Simulation summary

| Formula | Space group | Theory | Constant-pressure heat capacity at 300 K calculated with PBEsol [J/(mol K)] | measured |
|---|---|---|---|---|
| BaSmCu2O5 | P4/mmm, #123 | PBEsol, quasi-harmonic to first order, at constant pressure, with the electrons' part, if any | 199.8 | - |
| LaIrSi3 | I4mm, #107 | PBEsol, quasi-harmonic to first order, at constant pressure, with the electrons' part, if any | 114.5 | heat capacity = 106 J/(mol K) (BaNiSn3-type tetragonal, ceramic, 300 K, relaxation calorimetry) |
| Mo4PdP5 | P6_3/mmc, #194 | PBEsol, quasi-harmonic to first order, at constant pressure, with the electrons' part, if any | 218 | - |
| Sm3InC | Pm-3m, #221 | PBEsol, quasi-harmonic to first order, at constant pressure | 119.5 | - |
| Li6Mg4O7 | R-3m, #166 | PBEsol, quasi-harmonic to first order, at constant pressure | 311 | - |